Computed values

Compound; Symmetry; System; measured; Method; Remark; Result
rock-salt YN; Fm-3m; +1.2% shear strain between [001] and [110]; unstrained YN (Fm-3m): smallest direct gap 1.45 eV (powder, optical absorption edge); DFT-HSE06; -; "calculated smallest direct gap 1.510 eV; energy relative to the unstrained cell 0.890 meV/atom; shear stress 1.634 GPa"
ScNbO4; #12; -; ScNbO4 (monoclinic wolframite-type, P2/c): band gap 4.8 eV (powder, UV-vis diffuse reflectance); DFT-HSE06; -; calculated smallest direct gap 5.407 eV
Li3Y3Pd2PtSi3; Imm2; -; -; B3LYP; -; calculated smallest direct gap 1.570 eV
CdZn3O4; #115; ε_biax = -0.75% in the (001) plane; CdZn3O4 (alloy, P63mc): band gap 2.46 eV (film, near-band-edge luminescence); DFT-HSE06; -; "calculated smallest direct gap 1.799 eV; median energy of the optical transitions 9.309 eV; energy relative to the unstrained cell 0.455 meV/atom; mean in-plane stress, positive in tension -0.688 GPa"
PbGe3O8; #65; -; -; DFT-HSE06; -; calculated smallest direct gap 2.145 eV
TlAlPAs; #8; at the lattice parameters of InAlPAs; -; HISS+SOC; -; calculated smallest direct gap 1.348 eV
CTe2; #136; pressure: 2 GPa; -; rVV10; -; calculated smallest direct gap 0.553 eV
Sn4S5Se3; #6; -; SnS1.25Se0.75 (alloy, P-3m1): optical gap 1.71 eV (300 K, piezoreflectance); r2SCAN+D3(BJ); -; calculated smallest direct gap 1.315 eV
(100) Ca3N2 surface; #12; t_film = 19.4 Å; bulk Ca3N2 (α, anti-bixbyite, Ia-3): band gap 1.55 eV; DFT-r2SCAN; -; calculated smallest direct gap 0.888 eV
(11-20) Li2NbVSe4 surface; #187; t_film = 5.1 Å; -; DFT-HSE06; -; calculated smallest direct gap 0.175 eV
KYbSe2; #194; -; -; DFT-HSE06; 4f levels left out; "calculated smallest direct gap 3.720 eV; hole mass (harmonic mean over directions) 0.483 m_e"
Ge7SSe5Te; R3m; -; -; DFT-HSE06; -; calculated smallest direct gap 0.916 eV
half-Heusler HfPdSn; #216; -; -; r2SCANh; -; calculated smallest direct gap 1.999 eV
wurtzite MgSe; P63mc; -; MgSe (zincblende, F-43m): band gap 4.0 eV; HSE12; -; calculated smallest direct gap 3.979 eV
(110) In2AsSb surface; #26; t_film = 7.7 Å; InAs0.50Sb0.50 (alloy, zinc blende, F-43m): band gap 0.11 eV (film, 5 K, magneto-infrared transmission); HSEsol; -; calculated smallest direct gap 1.304 eV
CsScBiH; #156; -; -; SCAN0; -; calculated smallest direct gap 3.276 eV